When Tb3AuO6 (P-1) is calculated with HSE06 hybrid DFT (remark: 4f levels left out), the computed band-gap energy is 3.63 eV.

Experiment gives NaNCO (R3m) a formation enthalpy of -405 kJ/mol (298.15 K, critically evaluated thermochemical data). When NaNCO (R3m) is calculated with LAK, the enthalpy of formation is -1.13 eV/atom.

When BaSrSi4 (I-4m2) is calculated with r2SCAN, for the best-conducting or the mean polarisation (remark: above a zero of ε1 at 0.69 eV that is too damped to count), the lowest plasmon resonance energy (max-conductivity or avg. polarization) is 12.90 eV.

We ran optB88-vdW on Be (beryllium) (P63/mmc) (uniaxially strained by +2.4% along [0001], zero transverse strain) and found that its density of states within about 0.2 eV of the Fermi energy is 0.056 states/eV per atom, its directionally averaged bare plasma frequency is 5.246 eV, its in-plane Drude plasma frequency is 5.593 eV, its unscreened plasma frequency along c is 4.471 eV, its ⟨ρλ⟩ (orientational average) is 22.25 10⁻¹⁶ Ω m² and its in-plane ρ_0 × λ (⊥ c) is 20.14 10⁻¹⁶ Ω m².

When V4InGeC2 (P-6m2) is calculated with r2SCAN meta-GGA, the computed band-gap energy is 0.00 eV.

We ran HSE06 hybrid DFT on Ca2CdUO6 (P21/c) and found that its computed band-gap energy is 3.73 eV.

We ran r2SCAN meta-GGA on Na2PdAs2 (Cmcm) and found that its cell volume per atom is 22.8 Å3/atom.

When BaMg2Ge2 (I4/mmm) is calculated with DFT (PBE), the shear modulus is 33 GPa and the modulus of elasticity is 79 GPa.

When cubic zinc hexafluorozirconate is calculated with DFT (PBE), the net spin moment is 0.00 μB/atom.

When LaNi3Zn2(10-10) surface (P6/mmm) is calculated with PET-MAD (on structures that it relaxed, not DFT), the activation energy for dissociative chemisorption of NH3(g) (ML potential energies and geometries) is 0.00 eV and the ΔE‡(NH3* dissociation, MLIP//MLIP) is 0.35 eV.

We ran PBEsol+DMFT at 600 K on LaCrS3 (Pnma) (double counting: following, kelvin: 600) and found that its relative spectral weight of the magnetic ions at the poorer edge of that gap is 36 %.

When Ga3AsP2O12 (C2) is calculated with r2SCAN meta-GGA, the static dielectric constant is 5.7.

When CdSbSnI (Pmmn) (1 GPa) is calculated with PBE+D3(BJ), the cell volume per atom is 29.1 Å3/atom.

When D022 titanium trialuminide (I4/mmm) (9 GPa) is calculated with EAM (force field) (remark: doubtful: it relaxed to a cell whose proportions differ from the given one's by over 8%; without LO-TO splitting), the top zone-centre optical mode is 443 1/cm.

Measurements on InP (cubic (-43m), F-43m) at ambient pressure find a band gap of 1.35 eV. When zinc-blende indium phosphide (F-43m) (4 GPa) is calculated with GW (G₀W₀@PBE), the computed smallest direct gap is 1.540 eV.

Experimentally, ZrB2 (P6/mmm) has a volume of 10.18 Å³/atom (diffraction). We ran DFT (PBE) on AlB2-type ZrB2 (P6/mmm) and found that its cell volume per atom is 10.3 Å3/atom.